First-principles data

tetragonal MgTiTe in #129 was studied in r2SCAN+rVV10, where its crystallographic density Dx equals 5.25 g cm⁻³, its E_compound − E_competing phases equals 225 meV/atom, its cohesive energy equals 3.54 eV atom⁻¹ and its N(EF) equals 0.56 per eV per atom.
monoclinic NdAgThTe4 in #10 was studied in r2SCAN+rVV10, where its crystallographic density Dx equals 6.68 g cm⁻³ and its E_compound − E_competing phases equals 73 meV/atom.
orthorhombic Cs2LiLa(BO3)2 in #57 was studied in r²SCAN, where its crystallographic density Dx equals 4.59 g cm⁻³, its E_compound − E_competing phases equals -43 meV/atom and its cohesive energy equals 5.74 eV atom⁻¹.
Na2Zn2O3 in P43212 was studied in r²SCAN, where its crystallographic density Dx equals 4.21 g cm⁻³, its E_compound − E_competing phases equals -16 meV/atom and its cohesive energy equals 3.53 eV atom⁻¹.
amorphous Ge0.38Te0.087S0.533 was studied in a learned potential, where its dens. equals 3.312 g cm⁻³, its number density of atoms equals 35.763 atoms/nm³ and its mean coordination number equals 2.743.
Experimentally, BaSm5Al3Si9ON20 (trigonal) has a density of 5.236 g/cm³ (200 K, calculated from lattice parameters). Within HSE, triclinic BaSm5Al3Si9ON20 in #1 is found to have a crystallographic density Dx of 5.26 g cm⁻³ and an E_compound − E_competing phases of 24 meV/atom.
Within r²SCAN, orthorhombic TaNiGe in #62 is found to have a crystallographic density Dx of 12.37 g cm⁻³, an E_compound − E_competing phases of -77 meV/atom, a cohesive energy of 5.95 eV atom⁻¹ and a N(EF) of 0.45 per eV per atom.
rhombohedral MoGa3Al in #166 was studied in r²SCAN, where its crystallographic density Dx equals 5.53 g cm⁻³, its E_compound − E_competing phases equals 62 meV/atom, its cohesive energy equals 3.70 eV atom⁻¹ and its N(EF) equals 0.03 per eV per atom.
hexagonal KBC in #194 was studied in HSE, where its crystallographic density Dx equals 2.987 g cm⁻³, its average nearest-neighbor distance ⟨dNN⟩ equals 2.046 angstrom, its lattice constant a equals 2.849 angstrom, its length of lattice vector c equals 9.796 angstrom and its average K-site bond length (18 nearest neighbors) equals 2.916 angstrom.
amorphous Co83B10Fe7 was studied in r²SCAN (remark: a learned potential made the glass), where its dens. equals 8.563 g cm⁻³, its mean coordination number equals 12.365, its average bond length d_avg equals 2.458 angstrom and its ΔEf equals 0.071 eV atom⁻¹.
Experimentally, Cu2SiTe3 (cubic, F-43m) has a density of 5.69 g/cm³ (calculated from X-ray cell). Cu2SiTe3 in Cc was studied in r2SCAN+rVV10, where its crystallographic density Dx equals 5.82 g cm⁻³, its E_compound − E_competing phases equals 21 meV/atom and its cohesive energy equals 3.52 eV atom⁻¹.
Zn4Te3S in P-43m was studied in r²SCAN, where its crystallographic density Dx equals 5.37 g cm⁻³, its E_compound − E_competing phases equals 46 meV/atom and its cohesive energy equals 2.58 eV atom⁻¹.
NiTi7N8 in Fm-3m was studied in r²SCAN, where its crystallographic density Dx equals 5.56 g cm⁻³, its E_compound − E_competing phases equals 76 meV/atom, its cohesive energy equals 6.40 eV atom⁻¹ and its N(EF) equals 0.48 per eV per atom.
Within HSE, monoclinic Li3SbSeS3 in #8 is found to have a crystallographic density Dx of 2.916 g cm⁻³, an average nearest-neighbor distance ⟨dNN⟩ of 2.396 angstrom, a lattice constant a of 8.109 angstrom, a unit cell dimension b of 8.087 angstrom, a length of lattice vector c of 6.831 angstrom and a conventional-cell β of 126.1 deg.
Within r2SCAN+rVV10, rhombohedral Hg9(AsO4)4 in #161 is found to have a crystallographic density Dx of 9.11 g cm⁻³, an E_compound − E_competing phases of -9 meV/atom and a cohesive energy of 3.15 eV atom⁻¹.
Y3ScSi4O14 in P2 was studied in r²SCAN, where its crystallographic density Dx equals 3.88 g cm⁻³, its E_compound − E_competing phases equals 4 meV/atom and its cohesive energy equals 6.89 eV atom⁻¹.
orthorhombic K2Mg2SbBi in #51 was studied in HSE, where its crystallographic density Dx equals 3.852 g cm⁻³ and its average nearest-neighbor distance ⟨dNN⟩ equals 3.173 angstrom.
amorphous As0.21Se0.67S0.12 was studied in r2SCAN+rVV10 (remark: a learned potential made the glass), where its dens. equals 4.049 g cm⁻³, its modulus of elasticity in tension equals 12.371 GPa, its mean coordination number equals 2.213, its average bond length d_avg equals 2.364 angstrom and its ΔEf equals 0.027 eV atom⁻¹.
trigonal CsRbCu2SbP in #164 was studied in GGA-PBEsol, where its crystallographic density Dx equals 4.873 g cm⁻³, its average nearest-neighbor distance ⟨dNN⟩ equals 2.813 angstrom, its lattice constant a equals 4.144 angstrom, its length of lattice vector c equals 22.82 angstrom and its average Cu-site bond length (3 nearest neighbors) equals 2.393 angstrom.
amorphous Zr0.7La0.16Si0.14O1.92 was studied in r2SCAN+rVV10 (remark: a learned potential made the glass), where its mass density ρm equals 5.24 g cm⁻³.
Experimentally, SrAuBi (P63/mmc) has a = 4.795, c = 8.677 Å (diffraction). Within r²SCAN, hexagonal SrAuBi in #194 is found to have a crystallographic density Dx of 9.105 g cm⁻³, an average nearest-neighbor distance ⟨dNN⟩ of 3.056 angstrom, a lattice constant a of 4.852 angstrom, a length of lattice vector c of 8.830 angstrom and an average Au-site bond length (3 nearest neighbors) of 2.801 angstrom.
monoclinic CuAg3Au4O8 in #6 was studied in rev-vdW-DF2, where its crystallographic density Dx equals 9.363 g cm⁻³, its average nearest-neighbor distance ⟨dNN⟩ equals 2.006 angstrom, its lattice constant a equals 6.086 angstrom, its unit cell dimension b equals 3.087 angstrom, its length of lattice vector c equals 12.50 angstrom and its conventional-cell β equals 100.4 deg.
Pt2CrO7 in P-1 was studied in r2SCAN+rVV10, where its crystallographic density Dx equals 8.59 g cm⁻³ and its cohesive energy equals 4.63 eV atom⁻¹.
As measured, Cu2HgGeS4 (stannite, I-42m) has a density of 5.53 g/cm³ (300 K, X-ray). Within r²SCAN, triclinic Cu2HgGeS4 in #1 is found to have a crystallographic density Dx of 5.400 g cm⁻³, an average nearest-neighbor distance ⟨dNN⟩ of 2.277 angstrom, a lattice constant a of 6.581 angstrom, a unit cell dimension b of 6.590 angstrom and a length of lattice vector c of 7.847 angstrom.